| compound | space group | system | lab value | functional | atomic volume [Å3/atom] |
|---|---|---|---|---|---|
| CoHfF₆ | P1̄ | - | - | r²SCAN+U | 14.7 |
| Cs3Mn2GeCl9 | P63/mmc | - | - | r²SCAN+rVV10 | 27.6 |
| InGa₃P₄ | P4̄m2 | - | - | LDA | 20.8 |
| Be₃CoO₄ | I4̄2m | - | - | r²SCAN+U | 8.0 |
| SrCdS2 | Pnma | - | - | r²SCAN | 24.5 |
| Y₃Pd₂ | R3̄ | - | - | r²SCAN | 24.5 |
| Li₂MgF₄ | C2/m | - | - | rev-vdW-DF2 | 11.3 |
| ullmannite-type NiSbSe | - | - | volume 18.79 Å³/atom (diffraction) | r²SCAN | 18.9 |
| LiLuPb | P6₃mc | - | - | r²SCAN | 22.5 |
| Sr2FeTiO6 | P4/mmm | - | - | r²SCAN+U | 11.7 |
| ScPbS₂ | P4/mmm | - | - | PBEsol | 21.6 |
| KNaAs2H4 | C2 | - | - | r²SCAN+rVV10 | 18.2 |
| vacancy-ordered double perovskite Cs2SnCl6 | Fm-3m | - | volume 30.97 Å³/atom (diffraction) | r²SCAN | 31.8 |
| NdIrAsH | P4/nmm | - | - | r²SCAN | 16.2 |
| NbO₂F (niobium dioxide fluoride) | Cmmm | - | - | r²SCAN | 16.8 |
| face-centered cubic platinum | - | at 1.5 GPa | Pt (Fm-3m) at ambient pressure: volume 15.08 Å³/atom (diffraction) | PBE | 15.5 |
| CsCl-type caesium bromide | Pm3̄m | - | - | LDA | 35.7 |
| antifluorite dilithium sulfide | Fm3̄m | at 5 GPa | Li2S (Fm-3m) at ambient pressure: volume 15.62 Å³/atom (diffraction) | PET-OMAD-S (machine-learned potential) | 13.6 |
| In₄As₂Se₃ | Imm2 | - | - | r²SCAN | 29.8 |
| RbAuS | Cmcm | - | volume 29.63 Å³/atom (diffraction) | vdW-DF-cx | 29.1 |
| K₂Ti₆O₁₂S | C2/m | - | - | r²SCAN+rVV10 | 14.2 |
| Fe3NiB2 | Fmm2 | - | - | r²SCAN | 9.0 |
| AlB2-type yttrium diboride | - | - | volume 12.12 Å³/atom (diffraction) | PBEsol | 11.8 |
| BaSbO2I | P4/nmm | - | - | r²SCAN+rVV10 | 23.6 |